According to HSE06, V2MoFe in Fm-3m (remark: without LO-TO splitting) has a highest zone-center phonon of 288 cm-1.

According to r²SCAN, HfIn in P2/m has a volume of 21.5 Å³/atom.

At the r²SCAN level, rhombohedral ZnPd₆Ba₂Si in R3̄m, #166 shows a shear modulus of 25.4 GPa, a Young's modulus of 69.5 GPa, a Poisson ratio of 0.37, a density of 7.89 g/cm³, a hydrostatic bulk modulus of 87.9 GPa and a universal anisotropy index of 0.84.

At the r2SCAN+rVV10 level, the Tl(0001)–single-layer SnSe interface shows a unrelaxed work of separation of 0.521 J/m², a spacing of 3.12 Å, a work function of the contact of 3.62 eV and a change of vacuum level on adding the sheet of 0.189 eV.

At the r2SCAN+U level, triclinic V₂TaBaO₈ in P1, #1 shows a formation energy of -2.85 eV/atom.

At the r²SCAN level, monoclinic IrRh₃Ni₄ in C2/m, #12 shows a formation energy of 0.05 eV/atom.

At the r²SCAN level, hexagonal Bi₂AuZr₆ in P6̄2m, #189 shows a magnetic moment of 0.00 μB/atom.

At the r²SCAN level, trigonal Bi₇Zr₁₀ in P3̄1m, #162 shows a nearest neighbours (Zr–Bi) of 2.90 Å and a nearest neighbours (Zr–Zr) of 3.01 Å.

According to r²SCAN, tetragonal InSr₃Ba₁₂ in P4/mmm, #123 has a calculated band gap of 0.00 eV.

At the r2SCAN+rVV10 shifted to the HSE06 gap level, monoclinic Pu₂LiRb₃S₆ in C2/m, #12 shows a calculated onset above band gap of 0.20 eV, an onset of direct absorption at 10 per μm of 2.14 eV, a direct absorption at 589 nm of 7.8 per μm and an efficiency of an ideal solar cell 0.5 μm thick by direct absorption of 23.1 %.

At the r²SCAN level, tetragonal Rh₂MnMgC in P4/mmm, #123 shows an interband ε2 (3 eV) of 14 and an interband ε2 (5 eV) of 5.8.

At the a hybrid's calculation of manganese's light (HSE06 ΔSCF on r2SCAN+U's structure, scaled to measurement) level, cubic Mg₄Be₆O₂₅P₆ in P23, #195 shows an energy of Mn²⁺'s emission of 2.45 eV.